Calculated properties

Compound; Symmetry; Case; measured; Method; Remark; Result
C13H14CuN4O2S; P-1; -; -; HSE06; -; calculated bandgap 2.15 eV
Au1 Hf2; I4/mmm; -; -; r2SCAN; -; "volume-normalised absorption cross-section of a small spherical particle in water over 400–700 nm 13 μm²/μm³; volume-normalised absorption cross-section of a small spherical particle in water over 700–1350 nm 5.0 μm²/μm³"
Ca8 Ga1 Pt2; C2/m; -; -; r2SCAN; -; ΔEf -0.51 eV per atom
Co3 Cu1 Sc2; R3̄m; -; -; r2SCAN; -; "log-log slope of magnetic moment versus volume 1.05; bulk modulus of elasticity 127 GPa"
Hf2Zr3C5; C2/m; (100) surface, 19.0 Å film; -; SevenNet-0 (machine-learned potential); -; specific surface energy 3.45 J/m²
V₂O₅ (divanadium pentoxide); Pnma; (103) facet, 2 O (out of VO₂) termination above O (out of VO₂), O, O, V, V, VO (out of VO₂), V (out of VO₂) and 2 O, from the bulk band edges; V2O5 (Pmmn): surface electron affinity = 6.46 eV; r2SCAN+rVV10; -; CBM depth below vacuum 6.50 eV
Ga2 Na2 Se3 Te1; C2; -; -; optB88-vdW; -; hole effective mass mh* harmonically averaged over directions 0.451 m0
Ba₂GeO₄ (dibarium germanate); P2₁/c; F atom occupying an O lattice site (F(O)), site 4e at 0.3 0.51 0.07; -; HSE06; -; "charge-state transition level (+1/-1) referenced to the VBM 3.92 eV; charge-state transition level (+1/-1) under the CBM 1.90 eV"
Co1 La2 S5 Ti1; Pnma; -; -; r2SCAN+rVV10; -; volume per atom 20.2 Å3/atom
Ag2 Ga1 Y8; C2/m; -; -; r2SCAN; -; "log-log slope of magnetic moment versus volume 0.94; bulk modulus of elasticity 53.1 GPa"
rock-salt magnesium monosulfide; Fm3̄m; -; -; r2SCAN+rVV10; -; "maximum directional lattice thermal conductivity at 300 K from the Boltzmann transport equation with r2SCAN 19.05 W m-1 K-1; ΔκL/κL from natural to isotopically pure composition (r2SCAN+vdW, 300 K) 5.9 %"
Si2N2O; Cmc21; B on Si's site next to B on Si's site; -; HSE06; -; "charge-state transition level (-1/-2) referenced to the VBM 2.53 eV; charge-state transition level (-1/-2) under the CBM 4.07 eV"
Ca1 Ge1 O5 Zr1; P1̄; Li atom occupying a Ca lattice site (Li(Ca)), in the growth that favours it most; -; r2SCAN with HSE06 band edges; further charges may be stable; ΔHf (EF = E_VBM + Eg/2) 0.44 eV
ZrSe₂ (zirconium(IV) selenide); R3̄m; ultrathin sheet, 2 layers; ZrSe2 (P-3m1): surface ionisation energy = 6.12 eV (single crystal, (001) face, photoemission); N12-SX; -; surface IP 6.02 eV
CaInBi2; P4/mmm; -; -; r2SCAN+rVV10; -; ΔEf -0.42 eV per atom
Cd1 Se3 Te1 Zn3; P3m1; -0.75% uniaxial strain along [11-20]; -; SevenNet-0 (machine-learned potential); without LO-TO splitting; highest Γ-point phonon frequency 204 cm-1
Fm-3m YSe(100) on C2/m Lu2Si2O7(110); -; -; -; r2SCAN+rVV10; -; "smallest cross-interface atomic separation 2.35 Å; interface dipole potential step ΔV 0.182 eV"
Fe1 Ir3; I4/mmm; (112) facet, Fe1 Ir3 termination above Fe1 Ir3; -; r2SCAN; -; E_vac − EF 5.23 eV
Hf2Pt9Zn; P4/mmm; -; -; r2SCAN; -; "EFG asymmetry (Hf) 0.00; EFG Vzz (Zn) 0.57 ×10²¹ V/m²; EFG asymmetry (Zn) 0.00"
C18H20N2S2; P-1; -; -; r2SCAN+rVV10; -; "number of electrons in occupied 2p states per C atom 2.9; occupied C 2p band centre relative to the VBM -5.22 eV; number of electrons in occupied 1s states per H atom 0.7; occupied H 1s band centre relative to the VBM -5.90 eV; number of electrons in occupied 2p states per N atom 3.5; occupied N 2p band centre relative to the VBM -3.27 eV"
PrRhIn4; Cmcm; (110) surface; -; r2SCAN+rVV10; -; specific surface energy 1.26 J/m²
H2 La1 O4 Yb1; Pm; -; -; mBEEF; doubtful; hole effective mass mh* harmonically averaged over directions 2.197 m0
Cu1 Mn1 Ni2; I4/mmm; -; -; r2SCAN; -; volume per atom 11.4 Å3/atom
Pt3 S2 Se3 Te1; P3m1; neutral Pt antisite on the Se site (Pt(Se)) (site 2 of 3), 36-atom cell; -; r2SCAN; -; DOS near EF (about ±0.4 eV) 0.210 states/eV per atom
As2 Ba2 Cd2 O1; I4/mmm; -; -; r2SCAN; -; volume per atom 25.9 Å3/atom
Ge2 La6 Rh1 S14; P1; -; -; r2SCAN; -; "occupied Ge 4s band centre relative to the VBM -10.96 eV; number of electrons in occupied 4p states per Ge atom 2.1; number of electrons in occupied 3p states per S atom 4.6; occupied S 3p band centre relative to the VBM -3.18 eV"
Ca7 Cl12 S1; R3̄; -; -; r2SCAN+rVV10; -; "E_hull 41 meV per atom; cohesive energy 4.45 eV per atom; calculated density 2.16 g/cm^3"
Bi2 S1 Se2; R3m; -; -; HSE06 with spin–orbit coupling; -; "conduction-band effective mass along the lightest axis 0.13 m0; me* (heaviest direction) 0.66 m0; electron DOS effective mass 0.21 m0; effective density of states for electrons at T = 300 K 2.4e+18 per cm³; hole effective mass 0.46 m0; hole effective mass along the lightest direction 0.37 m0"
Hf1 Pt2 S2 Se4; C2/m; -; -; r2SCAN+D3(BJ); -; volume per atom 22.0 Å3/atom
Sr3SbBr3; Pmma; -; -; r2SCAN; -; volume per atom 38.4 Å3/atom
ordered Ba₀.₅Sr₀.₅Te; P4/mmm; -; -; PBEsol; -; "GH 19.41 GPa; E_Hill 48.86 GPa; elastic stiffness coefficient c11 58.27 GPa; elastic stiffness coefficient c12 33.35 GPa; elastic stiffness coefficient c13 9.52 GPa"
Ge1 Ir2 Y5; I4/mcm; -; -; r2SCAN; -; number of electrons outside the atoms per formula unit 0.06